Simulation summary

Formula	Space group	Case	Functional	Remark	Result	expt.
orthorhombic Cm2MoN4	Fddd, #70	-	r²SCAN	-	sizes of spin moments (with spin-orbit coupling, Cm) 6.19 μB	-
La2MgFeC	P4/mmm	-	r²SCAN	-	largest spin moment within a sphere 2.14 μB	-
tetragonal InIr4MgSc2	P4/mmm, #123	193Ir Mössbauer spectroscopy	r²SCAN	-	isomer shift against Ir metal (Ir) -0.09 mm/s	-
rhombohedral Mo4V(0001) surface	R-3m, #166	d_slab = 17.9 Å	vdW-DF-cx	-	density of states within about 0.2 eV of the Fermi level 0.743 states/eV per atom	-
monoclinic TiRbI3	C2/m, #12	-	r²SCAN+U+rVV10	-	electron density of states mass 13 m_e; effective density of conduction states at 300 K 1.1e+21 per cm³; distance to the next conduction band of its spin 0.02 eV; hole mass 6.3 m_e; hole density of states mass 4.9 m_e; effective density of valence states at 300 K 2.7e+20 per cm³	-
cubic C	Fd-3m, #227	uniaxially strained by +2.4% along [111]	MACE-MPA-0 (machine-learned potential)	-	volume 6 Å³/atom	unstrained C (Fd-3m): volume 5.67 Å³/atom (diffraction)
monoclinic C3H6O	P2_1/c, #14	P = 6 GPa	r²SCAN+D3(BJ)	-	longest distance from O to its first shell of neighbours 1.218 Å; change in volume -22.35 %	-
PdSO3	P21/m	-	r²SCAN+rVV10	-	elastic constant (C11) 32.7 GPa; elastic constant (C12) 19.3 GPa; elastic constant (C13) 38.2 GPa; elastic constant (C22) 325 GPa; elastic constant (C23) 14.3 GPa; elastic constant (C33) 109 GPa	-
orthorhombic Ir3Rh3Hf2	Pmmm, #47	-	r²SCAN	-	bulk modulus 269 GPa	-
hexagonal Os2La	P6_3/mmc, #194	-	PBE0	-	magnetic moment 0.0 μB/atom	-
amorphous B43Al32Si25 oxide	-	-	r²SCAN+rVV10	a learned potential made the glass; the cells have voids	electronic dielectric constant 2.29; static dielectric constant 4.61	-
tetragonal Pd12Mn3Mo	P4/mmm, #123	-	r²SCAN	-	plasma frequency 3.09 eV; rms Fermi velocity 2.95 ×10⁵ m/s; resistivity times mean free path 17.9 ×10⁻¹⁶ Ω m²; lowest plasma frequency 2.30 eV; highest plasma frequency 3.41 eV; resistivity times mean free path along best axis 15.1 ×10⁻¹⁶ Ω m²	-
CuMnS2	I-42d	-	HSE06	-	computed gap of one spin 3.19 eV	-
CsPbBr3	P4/mbm	-1% uniaxial strain along [100]	PET-MAD-S 1.6 (machine-learned potential)	-	volume 41 Å³/atom	unstrained CsPbBr3 (Pnma): volume 39.83 Å³/atom (diffraction)
hexagonal PdTi2N(20-23) surface	P6_3/mmc, #194	-	r²SCAN	-	surface energy 2.0 J/m2	-
orthorhombic Ni5Co	Cmmm, #65	-	r²SCAN	-	resistivity times mean free path along worst axis 8.11 ×10⁻¹⁶ Ω m²; spin polarisation of current 58 %	-
orthorhombic TiAlBa2Te5	Cmc2_1, #36	-	r²SCAN+rVV10	-	field gradient Vzz (Al) -1.14 ×10²¹ V/m²; field gradient's asymmetry (Al) 0.52; quadrupole coupling size (Al) 4.06 MHz; highest NQR line (Al) 1.16 MHz; field gradient Vzz (Ti) 6.00 ×10²¹ V/m²; field gradient's asymmetry (Ti) 0.19	-
Ta2W3S9Se	R3m	neutral S vacancy (site 7 of 9), 45-atom cell	optB88-vdW	-	density of states within about 0.4 eV of the Fermi level 0.258 states/eV per atom	-
tetragonal RhCoSc2	P4/mmm, #123	-	r²SCAN	-	states at the Fermi level per eV per atom of its element (Sc 3d) 0.26; states at the Fermi level per eV per atom of its element (Co 3d) 0.13; states at the Fermi level per eV per atom of its element (Rh 4d) 0.19	-
triclinic HfHgCuNaSSe3	P1, #1	-	SevenNet-0 (machine-learned potential)	-	formation energy -0.7 eV/atom	-
tetragonal ZnAg2Ba5	I4/mcm, #140	-	r²SCAN	-	resistivity times mean free path along worst axis 54.5 ×10⁻¹⁶ Ω m²; spin polarisation of current -11 %	-
apatite-type Mn3Ba5O12F	-	-	r²SCAN+U	-	electron density of states mass 5.1 m_e; effective density of conduction states at 300 K 2.9e+20 per cm³; distance to the next conduction band of its spin 0.00 eV; distance to the conduction bottom of the other spin 0.06 eV; hole mass 9.4 m_e; hole density of states mass 6.2 m_e	-
monoclinic Nd5CSe4	C2/m, #12	-	r²SCAN	-	shear modulus 46 GPa; Young's modulus 115 GPa	-
monoclinic PdIrGe2	P2_1/m, #11	-	r²SCAN	-	unscreened plasma energy of free electrons 3.83 eV; least unscreened plasma energy over polarisations 2.82 eV; lowest plasmon 19.38 eV; sunlight absorbed by an opaque piece 49 %; daylight through a 10 nm film 26 %; width of hyperbolic range 0.00 eV	-
orthorhombic AcP3O9	C222_1, #20	-	r²SCAN	-	electrons per atom (filled shells, O 2p) 4.9; band centre from the valence band top (filled shells, O 2p) -2.84 eV	-
monoclinic UO3	C2/c, #15	-	G0W0 from r²SCAN (with r²SCAN's spin-orbit coupling added)	-	computed least direct gap by G0W0 with spin-orbit coupling 3.86 eV; computed excess of the least direct gap over the band gap by G0W0 with spin-orbit coupling 0.07 eV	-
monoclinic Mo4V3Ti4	C2/m, #12	-	r²SCAN	-	mean Bader charge (Ti) 0.95 e; mean Bader charge (V) 0.31 e; mean Bader charge (Mo) -1.19 e	-
monoclinic WLa2SrO7	P2_1/c, #14	-	r²SCAN	-	energy above hull 0.0 meV/atom; cohesive energy 6.69 eV/atom; density 7.01 g/cm³; formation energy with spin-orbit coupling -3.275 eV/atom	-
V6Ni16Si7	Fm-3m	-	r²SCAN	-	magnetisation 0.12 T; spin polarisation at Fermi level -4 %	-
P-3m1 Sb2Te(0001) on P42/mnm FeGa3(111)	-	-	r²SCAN+rVV10 with HSE06 band edges	this method failed a lab check: a barrier's change between two metals on one substrate	electron barrier 0.294 eV; hole barrier 0.627 eV	-
tetragonal Co2SrGe2(101) surface	I4/mmm, #139	a half-occupied layer of Sr termination above Co	r²SCAN	-	surface energy 1.3 J/m2	-
ZnSc2SeS3	Cm	-	SevenNet-0 (machine-learned potential)	-	lowest optical phonon at the zone centre (negative if imaginary) 76.50 cm⁻¹	-